Ga3AlCa in I-4m2; DFT-PBEsol; lowest ω_opt(Γ) (< 0 if imaginary): 12.77 cm^-1
ZnCuY2 in P4/mmm; DFT-r2SCAN; lowest ω_opt(Γ) (< 0 if imaginary): 99.46 cm^-1
Pd8CuCo in Cmmm; DFT-PBEsol; lowest ω_opt(Γ) (< 0 if imaginary): 88.50 cm^-1
cinnabar (HgS), biaxially strained by +0.8% in the (11-20) plane; HSE06+D3(BJ); lowest ω_opt(Γ) (< 0 if imaginary): 32.50 cm^-1
Al3PSb2 in P3m1, on the lattice of Ga3PSb2; DFT-r2SCAN; lowest ω_opt(Γ) (< 0 if imaginary): 49.67 cm^-1
AgSrO2 in P4/mmm, +1.6% strain along the [001] axis, no transverse cell relaxation; BEEF-vdW; lowest ω_opt(Γ) (< 0 if imaginary): 55.17 cm^-1
IrTa3 in Pm-3n; DFT-PBEsol; lowest ω_opt(Γ) (< 0 if imaginary): 94.74 cm^-1; electron-phonon coupling parameter: 0.252; electronic mean free path at T = 300 K: 8.872 nm
Al5As2P3 in R3m; DFT-r2SCAN; lowest ω_opt(Γ) (< 0 if imaginary): 64.30 cm^-1; average high-frequency dielectric constant: 7.660; mean long-wavelength refractive index: 2.768; double refraction (ne − no): 0.000
NbTaHfC2 in Imm2, biaxially strained by +2% in the (001) plane; DFT-PBEsol; lowest ω_opt(Γ) (< 0 if imaginary): 120.2 cm^-1
MgSr2Se3 in Immm; PET-OMat-S (machine-learned potential); lowest ω_opt(Γ) (< 0 if imaginary): -103.0 cm^-1
Al2Ga2As3Sb in C2, biaxially strained by -1% in the (001) plane; HISS; lowest ω_opt(Γ) (< 0 if imaginary): 86.56 cm^-1
In2Al2P3Sb in R3m, +2% biaxial strain in the (11-20) plane; DFT-r2SCAN; lowest ω_opt(Γ) (< 0 if imaginary): 46.41 cm^-1
Y3FeSb in Pm-3m; PET-OMat-S (machine-learned potential); lowest ω_opt(Γ) (< 0 if imaginary): 62.49 cm^-1
TaO in R-3m; DFT-HSE06; lowest ω_opt(Γ) (< 0 if imaginary): 195.5 cm^-1
Cu2Pd3V in P4/mmm; DFT-PBEsol; lowest ω_opt(Γ) (< 0 if imaginary): 88.39 cm^-1; basal-plane resistivity due to electron-phonon scattering at 300 K: 15.88 uOhm cm; c-axis electron-phonon resistivity at 300 K: 23.60 uOhm cm; electron-phonon coupling parameter: 0.414; electronic mean free path at T = 300 K: 5.784 nm
γ-CuTi-type AgTi; DFT-PBEsol; lowest ω_opt(Γ) (< 0 if imaginary): 97.66 cm^-1
AlNi7 in I4/mmm; EAM (force field); lowest ω_opt(Γ) (< 0 if imaginary): 159.5 cm^-1
GaTiSi in Cmcm; DFT-PBEsol; lowest ω_opt(Γ) (< 0 if imaginary): 108.2 cm^-1; electron-phonon coupling parameter: 0.347; electronic mean free path at T = 300 K: 7.909 nm
Ba3Au2Zn2As4 in P-3m1, +3% uniaxial strain along [1-100]; DFT-r2SCAN; lowest ω_opt(Γ) (< 0 if imaginary): 33.82 cm^-1
Hg2SiGeP4 in I-4; DFT-PBEsol; lowest ω_opt(Γ) (< 0 if imaginary): 41.23 cm^-1
PbGeTe4 in I422, biaxially strained by +1% in the (001) plane; DFT-HSE06; lowest ω_opt(Γ) (< 0 if imaginary): -110.5 cm^-1
In2RbK3Sb2 in Pm; DFT-PBEsol; lowest ω_opt(Γ) (< 0 if imaginary): 23.49 cm^-1
InAsS3Se in P1; SevenNet-l3i5 (machine-learned potential); lowest ω_opt(Γ) (< 0 if imaginary): 53.87 cm^-1
Nb3Al2 in P4/mbm; DFT-HSE06; lowest ω_opt(Γ) (< 0 if imaginary): 110.4 cm^-1
Ga4N3As in P3m1; DFT-r2SCAN; lowest ω_opt(Γ) (< 0 if imaginary): 58.33 cm^-1
SnAuSb in F-43m; PET-OMat-S (machine-learned potential); lowest ω_opt(Γ) (< 0 if imaginary): 78.09 cm^-1
SiSe2F5 in C2/m, +1.5% [100]/[010] shear strain; rVV10; lowest ω_opt(Γ) (< 0 if imaginary): 50.09 cm^-1
Al2GaYN4 in C2/m; SevenNet-0 (machine-learned potential); lowest ω_opt(Γ) (< 0 if imaginary): 125.0 cm^-1
PdSr2O4 in Cmmm; SevenNet-l3i5 (machine-learned potential); lowest ω_opt(Γ) (< 0 if imaginary): 97.42 cm^-1
beta-Sn, biaxially strained by -2% in the (110) plane; DFT-PBEsol; lowest ω_opt(Γ) (< 0 if imaginary): 42.92 cm^-1; electron-phonon coupling parameter: 0.697; electronic mean free path at T = 300 K: 10.11 nm; vs experimental value: unstrained Sn (I41/amd): electron–phonon coupling constant 0.72 (inversion of superconducting tunnelling spectra)
Ga2VTa in Amm2, biaxially strained by +0.8% in the (001) plane; DFT-PBEsol; lowest ω_opt(Γ) (< 0 if imaginary): 71.99 cm^-1
Zn5Au in P-62m; DFT-r2SCAN; lowest ω_opt(Γ) (< 0 if imaginary): 86.06 cm^-1